{"compound": "SrBiO2Cl", "space_group": "Cmcm", "method": "r²SCAN", "lattice thermal conductivity in its best direction at 300 K by the Boltzmann equation in r2SCAN [W/(m K)]": 5.02, "free path beyond which half of the heat is carried at 300 K by the Boltzmann equation in r2SCAN [nm]": 11.4, "mean lattice thermal conductivity with one isotope of each element at 300 K by the Boltzmann equation in r2SCAN [W/(m K)]": 3.05, "share of the heat-carrying phonons' scattering that is by four-phonon collisions at 300 K by the Boltzmann equation in r2SCAN [%]": 12}
{"compound": "ordered PbSe0.75S0.25", "space_group": "Pm-3m, #221", "method": "GGA-PBEsol", "bulk modulus [GPa]": 55}
{"compound": "Zn3Cu2ZrP4", "space_group": "P2/m, #10", "method": "r²SCAN", "net magnetic moment [μB per atom]": 0.0}
{"compound": "zinc-blende ZnSe", "space_group": "F-43m", "system": "+1% biaxial strain in the (001) plane", "method": "GGA-PBEsol", "volume [Å³ per atom]": 22, "experiment": "unstrained ZnSe (F-43m): volume 22.76 Å³/atom (diffraction)"}
{"compound": "AlTi3C", "space_group": "Pm-3m, #221", "method": "GGA-PBEsol", "bulk modulus [GPa]": 163, "experiment": "bulk modulus 140.4 GPa (powder)"}
{"compound": "2H-silicon carbide", "system": "+1.6% biaxial strain in the (11-20) plane, other dimensions held", "method": "MEAM (force field)", "energy relative to the unstrained cell [meV/atom]": 9.201, "mean in-plane stress, positive in tension [GPa]": 8.618}
{"compound": "MoFeBr6", "space_group": "P-31m, #162", "method": "r2SCAN+U", "density [g/cm³]": 4.12}
{"compound": "AuNaS2", "space_group": "Amm2, #38", "system": "no spin", "method": "HSE06", "theoretical band gap [eV]": 1.1}
{"compound": "CoRb3O3I", "space_group": "P6_3/m, #176", "method": "r2SCAN+U+rVV10", "remark": "the magnetic order is undecided", "net magnetic moment [μB per atom]": 0.1}
{"compound": "Be2BO5Cl", "space_group": "C2, #5", "method": "r2SCAN+rVV10", "density [g/cm³]": 2.46, "cohesive energy [eV/atom]": 5.32}
{"compound": "Sr2SbBr", "space_group": "R-3m", "method": "r²SCAN", "volume [Å³ per atom]": 37}
{"compound": "Rb2SnF6", "space_group": "Fm-3m", "method": "r2SCAN+U", "density [g/cm³]": 4.03, "energy above competing phases [meV/atom]": 34}
{"compound": "In4AuLi", "space_group": "P4/nbm, #125", "method": "r²SCAN", "width of the hyperbolic range of photon energy [eV]": 0.00, "chroma C*": 1, "lightness L*": 92, "redness a*": 0.00, "yellowness b*": 1, "least plasma energy over polarisations [eV]": 6.53}
{"compound": "CsSnI3", "space_group": "P4/mbm", "method": "r2SCAN+rVV10", "theoretical Kane energy of the transition across the least direct gap [eV]": 3.40}
{"compound": "Lu2TlCsSe4", "space_group": "P2/m, #10", "method": "HSEsol", "formation energy [eV per atom]": -1.7}
{"compound": "face-centered cubic platinum", "system": "at 1.5 GPa", "method": "GGA-PBE", "density of states within about 0.2 eV of the Fermi level [states/eV per atom]": 1.877, "mean Fermi velocity [10⁵ m/s]": 4.127, "Drude plasma energy (mean over directions) [eV]": 8.568, "resistivity times mean free path, ρλ (mean over directions) [10⁻¹⁶ Ω m²]": 3.568, "experiment": "Pt (Fm-3m) at ambient pressure: plasma energy 5.1 eV"}
{"compound": "RbBaHfTaO6", "space_group": "F-43m", "method": "r²SCAN", "net magnetic moment [μB per atom]": 0.0}
{"compound": "Pd2Sc", "space_group": "Immm, #71", "method": "r²SCAN", "formation energy [eV per atom]": -0.8}
{"compound": "YNiPt2", "space_group": "P63/mmc", "method": "r²SCAN", "formation energy [eV per atom]": -0.8}
{"compound": "w-boron nitride", "space_group": "P6_3mc, #186", "method": "PET-OMat-S (machine-learned potential)", "mean lattice thermal conductivity at 300 K [W/(m K)]": 644.6, "lattice thermal conductivity across the c axis at 300 K [W/(m K)]": 666.7, "lattice thermal conductivity along the c axis at 300 K [W/(m K)]": 600.4, "mean lattice thermal conductivity at 300 K with a single isotope of each element [W/(m K)]": 1208, "experiment": "BN (P63/mmc): thermal conductivity 4.8 W/(m K) (along c, 295 K, time-domain thermoreflectance); BN (hexagonal, P63/mmc): thermal conductivity 390 W/(m K) (in the basal plane, 298 K, bulk); BN (zinc blende, F-43m): thermal conductivity 7.4 W/(cm K) (300 K, highest experimentally achieved)"}
{"compound": "V2NaF5", "space_group": "I4mm, #107", "method": "r2SCAN+U", "formation energy [eV per atom]": -2.5}
{"compound": "arsenopyrite-type RuSbTe", "method": "r²SCAN", "electronic permittivity": 20.16, "lowest optical vibration [cm⁻¹]": 83, "highest vibration at Γ, with the longitudinal shift [cm⁻¹]": 274, "largest principal refractive index": 4.59, "mean Born charge of Ru [e]": -6.35}
{"compound": "rock-salt indium monotelluride", "method": "r²SCAN", "volume [Å³ per atom]": 30, "experiment": "volume 29.22 Å³/atom (diffraction)"}
{"compound": "AuCaAs", "space_group": "P6_3/mmc, #194", "method": "r²SCAN", "density [g/cm³]": 7.72, "energy above competing phases [meV/atom]": -122, "cohesive energy [eV/atom]": 3.78, "states at Fermi level [per eV per atom]": 0.03}
{"compound": "ZB indium phosphide", "system": "-2% uniaxial strain along [111]", "method": "GGA-PBEsol", "longitudinal speed of sound in a polycrystal [km/s]": 4.840, "transverse speed of sound in a polycrystal [km/s]": 2.584, "elastic Debye temperature [K]": 293.6, "experiment": "unstrained InP (F-43m): longitudinal speed of sound 5.13 km/s, Debye temperature 420 K; unstrained InP (zincblende, F-43m): transverse speed of sound 3.1 km/s (300 K)"}
{"compound": "antiperovskite Sr3SbN", "system": "temperature: 300, carriers: holes, doping: 19", "method": "r²SCAN", "holes' deformation potential [eV]": 2.8, "electronic permittivity, as AMSET was given it": 8.2, "static permittivity, as AMSET was given it": 28.7, "polar phonon's effective energy [meV]": 30, "longitudinal modulus, as AMSET was given it [GPa]": 106}
{"compound": "CuAsSe3", "space_group": "P-31m, #162", "method": "r²SCAN", "volume [Å³ per atom]": 24}
{"compound": "WLiS2", "space_group": "P2_1/m, #11", "method": "r²SCAN", "formation energy [eV per atom]": -1.0}
{"compound": "RuOCl2F", "space_group": "Immm, #71", "method": "r2SCAN+rVV10", "largest atomic moment [μB]": 1.13, "magnetisation [T]": 0.00, "lead of parallel spins over the best other order [meV per magnetic atom]": -220}
{"compound": "cubic zirconium(IV) nitride", "method": "HSE06", "theoretical band gap [eV]": 1.6, "experiment": "band gap 1.6 eV (cubic Th3P4 type, direct; spectroscopy combined with theory, soft X-ray spectroscopy)"}
{"compound": "ZrSiC2", "space_group": "P3m1, #156", "method": "GGA-PBEsol", "remark": "doubtful", "mean electronic relative permittivity": 15.42, "mean lattice thermal conductivity at 300 K [W/(m K)]": 35.36, "lattice thermal conductivity across the c axis at 300 K [W/(m K)]": 42.92, "lattice thermal conductivity along the c axis at 300 K [W/(m K)]": 20.25, "mean lattice thermal conductivity at 300 K with a single isotope of each element [W/(m K)]": 37.36, "long-wavelength refractive index (mean over directions)": 3.926}
{"compound": "ScHgCsS3", "space_group": "P2_1/m, #11", "method": "r2SCAN+rVV10", "volume [Å³ per atom]": 28}